Calculated properties

With r2SCAN+rVV10, we obtain for monoclinic PrTbYb₂S₆ [P2₁/m] (600 K) a lattice component of thermal conductivity (κ_l) of 2.2 W/(m·K), an isotopically pure κ_ph of 2.2 W/(m·K), a lattice thermal conductivity of a polycrystal with 100 nm grains of 1.6 W/(m·K), a lattice component of thermal diffusivity of 1.2 mm²/s, an isochoric heat capacity per unit volume of 1.76 MJ/(m³ K) and a heat-capacity-weighted mean anharmonic linewidth relative to frequency (%) of 2.7.
With DFT (r2SCAN), we obtain for monoclinic Ag₇Zn₃ [C2/m] a worst-axis ρ_0λ of 10.6 ×10⁻¹⁶ Ω m².
With DFT (r2SCAN), we obtain for delafossite AgRhO₂ an elastic compliance sum S11 + S12 at 0 K of 4.18 1/TPa, an elastic compliance S13 at 0 K of -1.52 1/TPa and an elastic compliance S33 at 0 K of 4.14 1/TPa.
With DFT (PBEsol), we obtain for trigonal Lu₂O₂Te [P-3m1] (+0.5% isotropic strain within the (10-10) plane) a lowest zone-center optical phonon frequency (negative if imaginary) of 97.38 cm-1.
Calculations on electrons in AgBi2InS5 [Cmc21] with HSE06 + spin-orbit coupling yield a (PF/τ)_max (300 K, abs(S) ≥ 100 μV/K) of 4.9 ×10¹⁰ W/(m K² s).
With DFT (r2SCAN), we obtain for orthorhombic Be₄ZrTi [Immm] (+1% biaxial (001) strain at constant perpendicular cell length) (remark: without LO-TO splitting) a highest phonon wavenumber at q = 0 (without LO–TO splitting) of 629 cm-1.
Calculations on a two-dimensional crystal of monoclinic W₄MoS₆Te₄ [Cm] (2 monolayers) with rVV10 yield a direction-averaged hole mass m_h (harmonic mean) of 2.050 m_e.
Calculations on hexagonal Ta₂NiGa₃ [P6₃/mmc] with DFT (r2SCAN) yield an enthalpy of formation of -0.39 eV per atom.
Calculations on P63mc InN(0001)A on Pnma ThS2(001) with r2SCAN+rVV10 with HSE06 band edges yield a valence-band offset (InN minus ThS₂) of -0.24 eV and a conduction-band offset (InN minus ThS₂) of -1.20 eV.
With DFT (r2SCAN), we obtain for monoclinic Ca₂Fe₇O₁₁ [C2/m] a theoretical minimum vertical gap between the valence and conduction bands of 0.35 eV.
Calculations on orthorhombic Ti₆HfNb₂In₃ [Cmmm] (+2.4% isotropic strain within the (001) plane) with DFT (PBEsol) (remark: without LO-TO splitting) yield a highest phonon wavenumber at q = 0 (without LO–TO splitting) of 236 cm-1.
With PET-MAD-S 1.6 (machine-learned potential), we obtain for stannite Cu₂HgGeS₄ [I-42m] ([100] axis strained uniaxially by -1%) a volume per atom of 19.9 Å³/atom. In experiments on unstrained Cu2HgGeS4 (I-42m), the volume is 19.84 Å³/atom (diffraction).